Computed values

crystal; space group; system; theory; result; measured
CaSbF6; R-3, no. 148; -; DFT-HSE06; magnitude of the largest Sb magnetic moment within atomic spheres 0.18 Bohr magnetons; -
Sn3Pd4Ca4; C2/c, no. 15; -; DFT-r2SCAN; "average Bader volume per Ca atom 14.7 Å³; average Bader volume per Pd atom 27.3 Å³; average Bader volume per Sn atom 29.1 Å³"; -
CuAsSe; Pnma; -; DFT-HSE06; volume per atom 21.8 Å^3/atom; CuAsSe (Pbcn): volume 21.29 Å³/atom (diffraction)
Ga3Ca3SbSi2O14; P321, no. 150; -; DFT-r2SCAN; "wavenumber shift per unit pressure of the highest-lying mode 3.6 cm-1/GPa; Gruneisen parameter of the highest phonon mode 0.41; lowest mode Grüneisen constant from 50 cm-1 upwards -2.0; incompressibility 115 GPa"; -
ZrNbC2; P4/mmm; spin-orbit: if heavy; isotropic Eliashberg theory in r2SCAN; superconducting critical temperature Tc from the isotropic Eliashberg equations 9.6 K; -
β-V2Cu2O7 (11-1); -; outermost layer CuO3, subsurface CuO, from the bulk band edges; DFT-r2SCAN; E_vac − E_CBM 5.54 eV; -
ordered Sc0.25Ga0.75N; Cm, no. 8; -; DFT-r2SCAN; "phonon cutoff frequency 742 cm⁻¹; highest long-wavelength LO phonon frequency ωLO 739 cm⁻¹; ⟨ωph⟩ 404 cm⁻¹; Debye temperature from the first moment of the phonon density of states 774 K; largest phonon band gap 106 cm⁻¹; zero-point vibrational energy 75.0 meV/atom"; -
Al2Pd4Ca3; C2/m, no. 12; -; DFT-r2SCAN; "occupation n_4d per Pd atom 9.5; centroid of the occupied Pd 4d PDOS (EF = 0) -3.29 eV; occupation n_3p per Al atom 2.4; centroid of the occupied Al 3p PDOS (EF = 0) -2.66 eV"; -